Computed values

With DFT-r2SCAN, we obtain for A15 Zr3Sn a V/N of 22.4 Å³/atom. When Zr3Sn (Pm-3n) is measured, the volume is 22.31 Å³/atom (diffraction).
Calculations on PtHgCd2 (P4/mmm) with DFT-r2SCAN yield a total magnetic moment per atom of 0.00 Bohr magnetons per atom.
Calculations on zinc blende AlN with DFT-PBEsol yield a compression modulus of 201 GPa. Measurements on AlN (P63mc) find a bulk modulus of 201 GPa.
Calculations on Cs2CaGeF6 (Fm-3m) with DFT-HSE06 yield a calculated Eg^dir of 6.31 eV, a density of 4.37 g/cm³ and an energy relative to competing phases of 147 meV per atom.